1. ordered PdGe₀.₅Si₀.₅ (Pmc2₁, No. 26): DFT (r2SCAN) mean atomic volume 15 A^3/atom
2. NbNaON (Pbcm, No. 57): DFT (r2SCAN) mean atomic volume 14 A^3/atom
3. D024 Pt₃Zr (P6₃/mmc, No. 194): DFT (r2SCAN) mean atomic volume 16 A^3/atom; vs experiment: Pt3Zr (Pm-3m): volume 15.88 Å³/atom (diffraction)
4. niobium nitride (P6̄2m, No. 189): DFT (r2SCAN) mean atomic volume 11 A^3/atom; vs experiment: NbN (Fm-3m): volume 10.47 Å³/atom (diffraction)